Simulation summary

Crystal	Symmetry	Case	Functional	Remark	Result	lab value
Cu₃Ti₅	P4/mmm	-	HISS	-	volume 15 A^3/atom	-
interface between platinum and gallium nitride (0001)	-	-	r2SCAN with HSE06 band edges	this method failed its lab check	n-type barrier height 1.76 eV; p-type barrier height 1.39 eV	Pt on GaN: Schottky barrier for electrons 1.08 eV, Schottky barrier for holes 1.4 eV (p-type, chemically cleaned, air-exposed, SXPS)
GdS₃Y	Pnma	-	r²SCAN	-	ΔH_f -2.4 eV atom⁻¹	-
Ca3In2As4	C2/m	-	GGA-PBEsol	-	K_0 35 GPa	-
Pt2Ge5	C2/c	-	r²SCAN	-	second-order elastic constant C46 21.2 GPa	-
zinc indium oxide glass (In/(Zn+In) = 0.24)	-	-	r²SCAN	a learned potential made the glass	total dielectric constant (electronic + ionic) 13.604	-
KBaHgBi	F-43m	-	GGA-PBEsol	-	ΔH_f -0.6 eV atom⁻¹	-
Ta2CSe2	R-3m	-	r2SCAN+rVV10	-	plasma energy 3.25 eV; square root of the mean-square Fermi velocity 6.46 ×10⁵ m/s; ρλ 31.7 ×10⁻¹⁶ Ω m²; lowest Drude plasma frequency 1.08 eV; largest intraband plasma frequency 3.91 eV; product of bulk resistivity and mean free path (ρ_0λ) along the optimal axis 22.0 ×10⁻¹⁶ Ω m²	-
F₄H₈MgN₂	P2₁/c	-	r2SCAN+rVV10	-	minimum nitrogen–hydrogen bond distance d_min 1.03 Å; minimum hydrogen–fluorine bond distance d_min 1.71 Å; minimum magnesium–fluorine bond distance d_min 1.99 Å	-
α-niobium(IV) oxide	-	T/K = 600	r²SCAN	-	Λ_median of heat-carrying phonons 11 nm; v_median of heat-carrying phonons 3.5 km s⁻¹; median relaxation time τ of the heat carriers 3.2 ps	-
amorphous InGaZnO4	-	Pb on In's site, mean over sites, Fermi level at the valence band's top, against fcc Pb and tetragonal In	r²SCAN	the same calculation in HSE06 failed its lab check; a learned potential made the glass	formation energy of the defect with charge +1 1.10 eV; formation energy of the defect with charge 0 2.25 eV; formation energy of the defect with charge -1 3.21 eV	-
RhTaTe₄	Pmn2₁	-	r2SCAN+rVV10	-	Fermi-level density of states g(E_F) in the presence of SOC 0.13 per eV per atom	-
BaRhPdSi2	I-4m2	-	r²SCAN	-	electric field gradient V_zz at Pd 4.65 ×10²¹ V/m²; Pd quadrupolar asymmetry parameter η_Q 0.00; absolute value of eQV_zz/h at the palladium nucleus 74.2 MHz; position of the highest-frequency peak in the palladium NQR spectrum 22.3 MHz; electric field gradient V_zz at Si -1.48 ×10²¹ V/m²; Si quadrupolar asymmetry parameter η_Q 0.27	-
CaMgOS	Pca2₁	-	r2SCAN shifted to the HSE06 gap	-	zero-frequency electronic refractive index 1.93; electronic dielectric constant 3.74; optical constant n at 589 nm 1.99; long-wavelength Δn 0.017; birefringence (λ = 589 nm) 0.022; Abbe number 25	-
glaserite-type Cs₁.₅Na₀.₅MoO₄	-	-	r2SCAN+rVV10	-	ΔH_f -2.3 eV atom⁻¹	formation enthalpy -3000 kJ/mol for Cs3Na(MoO4)2 (glaserite type, powder, 298.15 K, solution calorimetry in 2 M HNO3)
SrZrSi2O7	P21/c	at 600 K	r²SCAN	-	frequency ω at which the normalized cumulative κ_L reaches 50% 53 cm⁻¹; frequency ω at which the normalized cumulative κ_L reaches 90% 207 cm⁻¹	-